First-principles data

When Fe2Pd3CuAl6 (space group P-3m1) is calculated with PBEsol, the mean atomic volume is 13.0 Å³ per atom.

When Sr2ScSbO6 (space group I4/m) (+1.6% biaxial strain in the (110) plane) is calculated with r2SCAN+rVV10, the energy difference ΔE with respect to the unstrained lattice is 7.058 meV atom⁻¹ and the mean biaxial stress (tension positive) is 5.311 GPa.

We ran r²SCAN on orthorhombic B4NbTi (space group Immm) and found that its electronic DOS at the Fermi energy is 0.24 per eV per atom.

We ran r²SCAN on tetragonal AlLa3Zn2 (space group P4/mmm) and found that its c-axis resistivity scaling figure of merit (ρ0λ) is 14.25 10⁻¹⁶ Ω m².

We ran r²SCAN on the neutral Ag vacancy in tetragonal Ag2AlCaS4 (space group I-42m) (supercell of 32 atoms) and found that its mean radial displacement of the defect's first coordination shell (positive outward) is 0.010 Å and its max. displacement of host atoms is 0.281 Å.

We ran r2SCAN+rVV10 on a Cu(100) contact to 1L-WS2 and found that its rigid work of separation is 0.920 J/m^2, its interfacial spacing is 2.322 Å, its work function Φ of the contact is 4.670 eV and its vacuum level shift on adding the 2D layer is -0.187 eV.

When B on Ga's site next to interstitial F in wurtzite GaN (space group P63mc) is calculated with HSE06 (remark: B_Ga–F_i(+1) can rearrange into a lower defect; B_Ga–F_i can rearrange into a lower defect; the host may rearrange around B_Ga–F_i(+1); F_i can rearrange into a lower defect), the Eb (energy cost of separating the pair) for p-type limit, EF = Ev is 1.28 eV.

We ran HSE06+SOC on holes in orthorhombic N6WZr3 (space group Cmc21) and found that its maximum S²σ/τ at 300 K is 13 ×10¹⁰ W/(m K² s), its maximum S²σ/τ at 600 K is 23 ×10¹⁰ W/(m K² s) and its maximum S²σ/τ at 900 K is 32 ×10¹⁰ W/(m K² s).

We ran r²SCAN on tetragonal Ca4OPSb (space group I4mm) (remark: signs depend on the cell's orientation) and found that its d15 is -1.4 pC/N, its d31 is -1.8 pC/N and its d33 is 8.5 pC/N.

We ran r²SCAN on BaCu4Al8 (space group I4/mmm) and found that its ħω_p is 4.57 eV, its Fermi velocity vF (rms) is 7.27 ×10⁵ m/s, its ρλ is 18.2 ×10⁻¹⁶ Ω m², its smallest intraband plasma frequency is 4.52 eV, its ωp,max is 4.66 eV and its resistivity scaling figure of merit ρλ for the best axis is 17.7 ×10⁻¹⁶ Ω m².

When monoclinic K4O5Se2V2 (space group C2/m) is calculated with r2SCAN+SOC, the valence-band spin splitting is 0.00 meV, the valence-band spin-splitting coefficient α is 0.00 eV Å, the SOC-induced conduction-band spin splitting is 0.00 meV and the linear spin-splitting coefficient of the conduction band is 0.00 eV Å.

We ran HSE06+D3 on rhombohedral lithium metaarsenate (space group R3c) (spin-paired calculation) and found that its mean atomic volume is 8.2 Å³ per atom. In experiments on LiAsO3 (R-3), the volume is 9.48 Å³/atom (diffraction).

We ran r²SCAN on monoclinic NNi4Zn (space group C2/c) and found that its real part ε1 of the complex permittivity for 633 nm light is -1.8 and its optical dielectric constant (imaginary part, 633 nm) is 20.

We ran r²SCAN on orthorhombic B4Ir5Sr2(001) surface (space group Fmmm) (top layer Sr, then 2 B) and found that its electron work function is 1.40 eV.

We ran r²SCAN on tetragonal Hf2Rh9Sn (space group P4/mmm) and found that its 5p-projected electron count per Sn site in the occupied bands is 2.5 and its mean energy of the filled tin 5p states measured from the Fermi level is -4.36 eV.

When amorphous Te0.64Ge0.21In0.15 is calculated with r2SCAN+rVV10 (remark: a learned potential made the glass), the harmonic phonon specific heat at 100 K is 0.177 kJ/(kg K), the harmonic phonon specific heat at 150 K is 0.197 kJ/(kg K), the harmonic phonon specific heat at 200 K is 0.206 kJ/(kg K), the harmonic phonon specific heat at 250 K is 0.210 kJ/(kg K), the harmonic phonon specific heat at 300 K is 0.213 kJ/(kg K) and the harmonic phonon specific heat at 400 K is 0.215 kJ/(kg K).